First-principles data

* GaTi3N2 (P6_3/mmc, No. 194): PBEsol+DMFT at 600 K, paramagnetic DMFT mass enhancement 1/Z 1.20, γ per formula unit (DMFT) 12.6 mJ/(mol K²), largest instantaneous local magnetic moment along one axis from DMFT 1.53 μ_B, DMFT long-time local moment along one axis in the paramagnetic state, maximum over sites 0.10 μ_B, calculated paramagnetic-phase band gap from dynamical mean-field theory 0.0 eV
* HgCdSTe (R3m): DFT (PBEsol) volume 29.6 Å³ per atom
* palladium dibromide (C2/c, No. 15), at 600 K: r2SCAN+rVV10 cubic anharmonic force as a percentage of the harmonic force at classical thermal displacements 28, four-phonon percentage of the total scattering rate of heat-carrying phonons 33, 100 × κ_C/(κ_P + κ_C) 11
* CaPtGe2Si (I4mm, No. 107): r2SCAN meta-GGA n(Si 3p) per atom summed over filled states 3.0, band center ε_3p − E_F of occupied Si states -3.87 eV
* Al5P3Sb2 (R3m, No. 160), on the lattice of Ga5P3Sb2: r2SCAN meta-GGA (remark: without LO-TO splitting) top zone-centre optical mode 458 1/cm
* RaAg2GeS4 (I-42m, No. 121): r2SCAN meta-GGA sulfur 3p band centre (filled states only, valence band top at zero) -3.18 eV
* orthorhombic nickel monosilicide (Pnma, No. 62): HSE03 (remark: without LO-TO splitting) top zone-centre optical mode 421 1/cm; vs experiment: NiSi (Pnma): highest zone-centre phonon 398 cm⁻¹ (film, Raman scattering at room temperature)
* YMg11Al (C2/m, No. 12): r2SCAN meta-GGA single-crystal elastic constant C46 -0.2 GPa
* Ba3Ir4Si16 (I4/mmm): r2SCAN meta-GGA interband contribution to ε_2 at 3 eV 12, interband contribution to ε_2 at 5 eV 9.9
* La4PdAg (P4/mcc, No. 124): r2SCAN meta-GGA total magnetic moment per atom 0.00 μB/atom
* SrO2(001)/ScAlN2(100) [wurtzite (11-20)] heterojunction, lattice match 2: r2SCAN+rVV10 with HSE06 band edges VBO (SrO2 − ScAlN2) -1.93 eV, CBO (SrO2 − ScAlN2) -1.44 eV
* TlBr2 (Pnna, No. 52): r2SCAN+rVV10 shifted to the HSE06 gap calculated excess of the optical onset over the energy gap 0.34 eV, direct optical absorption onset E_onset at 10 μm⁻¹ 2.90 eV, direct optical absorption coefficient α at λ = 589 nm 0.00 per μm, ideal PCE at 0.5 μm absorber thickness (direct transitions only) 9.7 %
* Rh2PdZn3 (P4/mmm), at 12 GPa: BEEF-vdW mean density of states in a window of roughly ±0.2 eV centred on E_F 0.394 states/eV per atom
* germanium monophosphide (R-3m, No. 166), at 300 K: r2SCAN+rVV10 v_median of heat carriers along the axis of largest κ 2.4 km/s, median lifetime of the phonons responsible for heat conduction along the easiest heat-flow direction 49 ps
* melt-quenched amorphous O75W25, Cl at an interstitial site: HSE06 hybrid DFT (remark: this method missed its lab check; a learned potential made the glass; only 3 of 6 sites gave a value) SD of vertical charge transition level from E_VBM across defect sites (q: -1 → 0) 0.08 eV
* Ca2Pd2Sb (C2/c): r2SCAN meta-GGA formation energy per atom -0.91 eV/atom